formula, symmetry, case, functional, result, experiment
LaThTaO6, No. 150, -, r²SCAN, ΔEf -3.70 eV/atom, -
Ba2PdPt, No. 225, (211) surface plane, GGA-PBE, electron work function 2.47 eV, -
SrBrCl, No. 189, -, "PET-OMAD, quasi-harmonic to first order (on a structure that the potential relaxed and DFT didn't)", "MLIP-predicted CLTE at T = 300 K, averaged over the three axes 28.0 ×10⁻⁶ K⁻¹; Grüneisen parameter γ at 300 K (MLIP) 2.09; a-axis CTE at 300 K (MLIP) 23.8 ×10⁻⁶ K⁻¹; linear thermal expansivity parallel to b at T = 300 K (machine-learned force field) 23.8 ×10⁻⁶ K⁻¹; axial thermal expansivity (1/c)(dc/dT) at 300 K from an ML potential 36.3 ×10⁻⁶ K⁻¹", -
B1 SrTe, -, -, PET-OMAD-S (machine-learned potential), Voigt–Reuss–Hill shear modulus 20.37 GPa; VRH-averaged elastic modulus E 50.55 GPa; single-crystal elastic constant C11 80.72 GPa; single-crystal elastic constant C12 8.36 GPa; single-crystal elastic constant C44 13.60 GPa; Γ-point frequency of the computational cell's topmost phonon branch 126.3 cm^-1, -
LiCrO2, Pmmn, -, r2SCAN+U, cell volume per atom 8.7 Å³ per atom, LiCrO2 (R-3m): volume = 8.76 Å³/atom (diffraction)
MoTaC2, No. 164, -, GGA-PBEsol, orientationally averaged ρλ figure of merit 8.999 10⁻¹⁶ Ω m²; basal-plane ρλ 8.817 10⁻¹⁶ Ω m²; ρ × λ parallel to the c axis 9.385 10⁻¹⁶ Ω m²; ν (Hill average) 0.248; longitudinal wave velocity of the polycrystalline aggregate 7.259 km s⁻¹; polycrystalline shear wave velocity 4.202 km s⁻¹, -
H/F-terminated Si surface made up of H-Si-Si-F dimers, -, -, "Quantum ESPRESSO (PBE, equivalent core)", Si 2p core-level shift of the right atom 1.08 eV, -
Sr8H8I5Br3, P4mm, -, HSE, calculated Eg^dir 4.21 eV, -
w-AlN, -, at 10 GPa, rSCAN, calculated VBM–CBM gap 5.30 eV, "AlN (wurtzite, P63mc) at ambient pressure: band gap = 6.02 eV (298 K)"
CsPdCrF6, No. 119, -, GGA-PBE, ΔEf -2.17 eV/atom, -
Sr2ZnP2, No. 139, -, GGA-PBEsol, lowest optical phonon frequency at Γ (imaginary shown as negative) 50.13 cm^-1, -
yellow-phase CsSnI3, Pnma, -, HSE, calculated Eg^dir 2.76 eV, -
2H-SiC, -, "biaxial ε∥ = -0.5%, (10-10) plane", GGA-PBEsol, compression modulus 229 GPa, "unstrained SiC (phase not stated): bulk modulus = 221.14 GPa (ceramic, 298 K, hot-pressed)"
PbIn2Te4, No. 82, -, r2SCAN with spin-orbit coupling, "ΔE_valley (VBM, r2SCAN) 64 meV", -
TiSiC2, P-4m2, -2% biaxial strain in the (110) plane, GW (G0W0 from PBE), calculated minimum direct energy gap 0.772 eV, -
zinc blende AlP, No. 216, -, GFN1-xTB (tight binding), cell volume per atom 21.5 Å³ per atom, -